DFT results

Formula, Symmetry, System, Method, Surface IP [eV], experiment
Sr₂Si₅N₈ (100) surface, "Pmn2₁, no. 31", "terminated by a half-occupied layer of Si₂N₄ over Sr₂Si₃N₄, from the bulk band edges", r2SCAN, 5.60, -
Rb₂NbO₃F (100) surface, "I4mm, no. 107", 4.0-Å-thick slab, PBEsol, 4.59, -
K₂ZnSnTe₄ (110) surface, "I4̄2m, no. 121", -, r2SCAN, 3.45, -
herzenbergite (tin monosulfide), -, "(100) face, terminated by Sn over S, from the bulk band edges", r2SCAN+rVV10, 4.58, "surface ionisation energy = 4.71 eV (single crystal, (100) face, XPS valence band edge and secondary electron cutoff)"
MgMnSe₂ (100) surface, "P4̄m2, no. 115", "terminated by MnSe over MgSe, from the bulk band edges", r2SCAN+rVV10, 6.32, -
PbGeI₄, "C2/m, no. 12", "sheet, 1-layer", rVV10, 6.27, -
LaTa₃O₉ (100) surface, "C2/m, no. 12", "terminated by a half-occupied layer of O over 2 O and Ta, from the bulk band edges", r2SCAN, 7.19, -
C12H8CoN2O6, C2/c, "(001) surface, ending in 3 O over C, from the bulk band edges", r2SCAN+rVV10, 6.70, -